Formula; Space group; System; Functional; Result; measured
zircon ThGeO4; -; T = 600 K; DFT (r2SCAN); "cutoff frequency for 50% of the phonon heat transport in 100 nm grains 66 cm^-1; cutoff frequency for 90% of the phonon heat transport in 100 nm grains 279 cm^-1"; -
rhombohedral GdSiTe3; R-3, No. 148; -; r2SCAN+rVV10; "mean Bader atomic volume of gadolinium 19.2 Å3; mean Bader atomic volume of silicon 16.1 Å3; mean Bader atomic volume of tellurium 44.2 Å3"; -
AuNbS2; R-3m; no spin; r2SCAN+rVV10; formation energy from the elements -0.8 eV/atom; -
monoclinic Ba2Ca(BO3)2; C2/m, No. 12; calcium-on-barium antisite; r2SCAN with HSE06 band edges; "unpaired electron count at charge +1 1; unpaired electron count at charge 0 0.00; unpaired electron count at charge -2 0.00"; -
tetragonal AuInSe2; I-42m, No. 121; temperature: 300, doping: 20; r2SCAN's bands with HSE06's correction to the gap (with spin-orbit coupling); theoretical band gap with SOC (negative for band overlap) 2.24 eV; -
trigonal MnSnWO6; P-31c, No. 163; -; r2SCAN+U; Curie–Weiss θ -11 K; -
Sc6Ni2In; Immm; (100) surface, no spin; DFT (r2SCAN); surface energy σ 1.4 J/m2; -
rhombohedral MgNiTi(PO4)3; R3c, No. 161; -; r2SCAN+U; "unsigned quadrupole coupling constant (QCC) of Ni 2.51 MHz; highest pure quadrupole resonance frequency of nickel 1.25 MHz; EFG Vzz (Ti) 0.27 ×10²¹ V/m²; electric field gradient asymmetry η at the titanium nucleus 0.00; unsigned quadrupole coupling constant (QCC) of Ti 1.59 MHz; highest pure quadrupole resonance frequency of titanium 0.340 MHz"; -
3R-MoSeS; R3m, No. 160; -; HSE06 + SOC; "intrinsic electrical conductivity in the a direction divided by the relaxation time at 900 K 0.0032 ×10¹⁸ per Ω m s; relaxation-time-normalized electrical conductivity of the undoped crystal parallel to the c axis at 900 K 0.0022 ×10¹⁸ per Ω m s"; -
monoclinic Ca3YTi4O12; Pm, No. 6; (010) slab, terminated by 2 O over 2 Ti and, on the other side, terminated by Ca2O2 over 2 O; DFT (r2SCAN); "mean surface excess energy per unit area 1.32 J/m2; azimuthally averaged mean surface stress (tensile > 0) 0.8 N/m"; -
tetragonal WOBr4; I4, No. 79; -; r2SCAN+rVV10; VB1–VB2 splitting 0.00 eV; -
ScVO4; C2/m; -; M05-2X; theoretical energy gap 7.2 eV; ScVO4 (I41/amd): optical gap 3.49 eV (77 K, lowest band of the luminescence excitation spectrum)
trigonal W2Cu; P-3m1, No. 164; -; BEEF-vdW; "ρλ perpendicular to the c-axis 11.32 10⁻¹⁶ Ω m²; ρλ figure of merit for c-axis transport 7.170 10⁻¹⁶ Ω m²"; -
CuNiTe2; P-4m2; -; r2SCAN+rVV10; "Im ε_inter at ħω = 0.5 eV 43; Im ε_inter at ħω = 0.75 eV 29; Im ε_inter at ħω = 1 eV 25; Im ε_inter at ħω = 1.25 eV 16; Im ε_inter at ħω = 1.5 eV 11; Im ε_inter at ħω = 2 eV 4.9"; -
orthorhombic Hg2ZnS3; Cmc21, No. 36; T = 300 K; DFT (r2SCAN); "intragrain lattice thermal conductivity along a for a grain size of 100 nm 0.43 W/(m·K); lattice thermal conductivity along the b axis within a single 100 nm grain 0.49 W/(m·K); κL ∥ c (within one 100 nm grain) 0.74 W/(m·K)"; -
orthorhombic SrNi2P4; Fddd, No. 70; (115) slab, non-spin-polarized; DFT (r2SCAN); electron work function 4.4 eV; -
monoclinic Au2HgSiS3Te; Cm, No. 8; biaxial ε∥ = +0.75%, (001) plane; hybrid DFT (HSE06); theoretical energy gap 1.0 eV; -
In7AlP8; F-43m; -; r2SCAN+rVV10 shifted to the HSE06 gap; "long-wavelength index of refraction 2.97; high-frequency relative permittivity 8.83; optical constant n at 589 nm 3.35; E_onset (direct absorption, α = 1/μm) 1.73 eV; theoretical offset of the absorption onset above the band gap 0.03 eV; E_onset (direct absorption, α = 10/μm) 2.88 eV"; -
tetragonal Ca3FeAlZr2SiO12; I-42d, No. 122; -; hybrid DFT (HSE06); theoretical energy gap 4.5 eV; -
triclinic Na2Ni(CN)4·3H2O; P-1, No. 2; -; r2SCAN+rVV10; V/N 12 Å3/atom; volume 12.29 Å³/atom (30 K, diffraction)
monoclinic AcSiSe3; P21/c, No. 14; -; DFT (r2SCAN); "κph,a (300 K, r2SCAN BTE) 1.14 W/(m·K); component of the lattice thermal conductivity tensor along b at room temperature (DFT-r2SCAN, BTE) 1.46 W/(m·K); lattice thermal conductivity κL in the c direction at room temperature from the phonon BTE with the r2SCAN functional 1.42 W/(m·K); κ-weighted median phonon MFP (r2SCAN, BTE, 300 K) 39.2 nm; mean κ_lat at room temperature with no phonon–isotope scattering (r2SCAN phonon BTE) 1.36 W/(m·K); four-phonon contribution to the total scattering rate of heat-carrying phonons at room temperature (BTE, r2SCAN) 4.6 %"; -
orthorhombic MgZnVO4; Imma, No. 74; element: O; DFT (r2SCAN); surface oxygen vacancy formation energy 3.88 eV; -
tetragonal Sr3SiO5; I4/mcm, No. 140; -; r2SCAN+D3(BJ); "mean clamped-ion dielectric constant 3.274; direction-averaged n(0) 1.809; birefringence (ne − no) -0.003"; Sr3SiO5 (P4/ncc): refractive index 1.795 (at 589 nm, greatest principal value)
Ba4RhSbO8; Cmmm; at 600 K; DFT (r2SCAN); "intragrain lattice thermal conductivity along a for a grain size of 100 nm 2.0 W/(m·K); lattice thermal conductivity along the b axis within a single 100 nm grain 1.3 W/(m·K); κL ∥ c (within one 100 nm grain) 1.9 W/(m·K)"; -